DFT results

| crystal | symmetry | experiment | functional | C_V at 50 K [J/(mol K)] | C_V at 100 K [J/(mol K)] | C_V at 200 K [J/(mol K)] | C_V at 298 K [J/(mol K)] | C_V at 600 K [J/(mol K)] | C_V at 1000 K [J/(mol K)] |
|---|---|---|---|---|---|---|---|---|---|
| InTe (indium monotelluride) | R3̄m, No. 166 | InTe (I4/mcm): heat capacity = 50.68 J/(mol K) (298.15 K, adiabatic calorimetry) | r2SCAN+rVV10 | 26.0 | 40.0 | 47.0 | 48.6 | 49.6 | 49.8 |
| KNaCdO₂ | C2/c, No. 15 | - | r2SCAN meta-GGA | 32.5 | 66.0 | 99.0 | 111.0 | 121.0 | 123.5 |
| Sn₃GeS₄ | Pm, No. 6 | - | r2SCAN+rVV10 | 72.0 | 131.2 | 176.0 | 188.0 | 196.8 | 198.4 |
| orthorhombic perovskite yttrium cobaltite (YCoO3) | - | - | r2SCAN+U | 8.0 | 30.5 | 70.0 | 92.5 | 115.0 | 121.0 |
| TlSmSe₂ | R3̄m, No. 166 | - | r2SCAN+rVV10 | 54.0 | 82.4 | 94.8 | 97.6 | 99.2 | 99.6 |
| AsP3 | Cm | - | r2SCAN+rVV10 | 22.4 | 45.2 | 74.0 | 86.0 | 96.0 | 98.4 |
| Al₇BN₈ | Cm, No. 8 | - | r2SCAN meta-GGA | 6 | 42 | 147 | 232 | 342 | 376 |
| Ti6Pd7Al16 | Fm-3m | - | r2SCAN meta-GGA | 122 | 339 | 566 | 644 | 702 | 716 |
| Rb2USi4O12 | P-1 | - | r2SCAN meta-GGA | 86 | 160 | 260 | 323 | 414 | 450 |
| Mn5SnO12 | C2/m | - | r2SCAN+U+rVV10 | 29 | 83 | 220 | 311 | 407 | 434 |
| CsTbCdSe₃ | Cmcm, No. 63 | - | r2SCAN+rVV10 | 75.0 | 118.8 | 140.4 | 145.2 | 148.8 | 149.4 |
| GeTa2O6 | Cc | - | r2SCAN meta-GGA | 27.9 | 74.7 | 138.6 | 171.9 | 207.9 | 217.8 |